[r2SCAN meta-GGA] AgGaAl4 (P2/c): CIELAB lightness L* = 95, color coordinate a* = 0.00, CIELAB b* = 0.00, C* value in CIELAB color space = 0.00
[DFT (PBEsol)] In2SeMoO8 (Cmmm): incompressibility = 157 GPa
[r2SCAN meta-GGA] monoclinic BaBiO3 (C2/m), +1% biaxial strain in the (001) plane: E_strained − E_unstrained = 1.924 meV atom⁻¹, average in-plane stress (σ_xx + σ_yy)/2 (tensile > 0) = 1.815 GPa
[PET-OMat-S (machine-learned potential)] BaSrRhSi (R3m, No. 160): min. optical phonon freq. at Γ (imag. as negative) = 51.68 1/cm
[MACE-MPA-0 (machine-learned potential)] tetragonal SrNbO₃: cell volume per atom = 13 Å3/atom; vs lab value: SrNbO3 (Pnma): volume 13.07 Å³/atom (diffraction)
[HSE06 hybrid DFT] Hf2ON2 (P1), interstitial H: (+1/−1) thermodynamic transition level above the valence band edge = 2.34 eV, (+1/−1) thermodynamic transition level below the conduction band edge = 0.82 eV
[HSE06 hybrid DFT] hexagonal gallium mononitride, H at an interstitial site complexed with H at an interstitial site (Hᵢ–Hᵢ): binding energy (p-type limit, E_F = E_v, positive if bound) = -0.28 eV, binding energy (E_F = E_v + E_g/2, positive if bound) = -0.28 eV, binding energy (n-type limit, E_F = E_c, positive if bound) = 1.04 eV, binding energy (neutral pair from neutral constituents, positive if bound) = 2.51 eV
[r2SCAN, harmonic] TiSn2O4 (P42/mbc): highest phonon frequency calculated with r2SCAN = 654 1/cm, lowest cell-doubling phonon frequency (r2SCAN, negative if imaginary) = 14 1/cm, upper-to-lower edge frequency ratio of the lowest phonon band gap (r2SCAN, 1 if no gap) = 1, C_V per unit volume at 298 K (r²SCAN, harmonic) = 2.175 MJ/(m³·K)
[TASK] C₁₂H₈AgN₅O₃ (C2, No. 5): direction-averaged hole mass m_h (harmonic mean) = 4.771 m_0
[HSE06 hybrid DFT] LiCl·H₂O (Cmcm, No. 63), F substituting for O (F_O): (+1/−1) thermodynamic transition level above the valence band edge = 3.31 eV, (+1/−1) thermodynamic transition level below the conduction band edge = 3.63 eV
[r2SCAN+rVV10] CoVS₃ (P2₁/m, No. 11): stiffness matrix element C46 = -11.9 GPa
[HSE06 hybrid DFT] Mg₅NiIn (P4/mmm, No. 123), ε_biax = +1.5% in the (001) plane: density of states N(E) averaged over approximately E_F ± 0.2 eV = 0.291 states/eV per atom
[r2SCAN+rVV10] C₆H₁₁NO₃ (P2₁, No. 4): electron DOS mass m_de = 8.1 m_0, conduction band effective density of states N_c at 300 K = 5.8e+20 per cm³, ΔE to next CB = 0.12 eV, m_h* = 27 m_0, valence-band density-of-states effective mass = 18 m_0, N_v at 300 K = 2e+21 per cm³
[r2SCAN meta-GGA] LaAu₃Al₂ (Cmmm, No. 65): interband contribution to ε_2 at 3 eV = 9.7, interband contribution to ε_2 at 5 eV = 8.0
[r2SCAN meta-GGA] LiAlSi (F4̄3m, No. 216): max. EO coefficient r_ij = 1.39 pm/V, maximum n³r = 67.2 pm/V, maximum electro-optic figure of merit n³r/ε (ε along the field) = 4.04 pm/V, RI = 3.639
[HSE06 hybrid DFT] Rb₂SCl₄ (I4/mmm, No. 139): calculated E_g (direct) = 3.55 eV, calculated band gap with SOC = 3.49 eV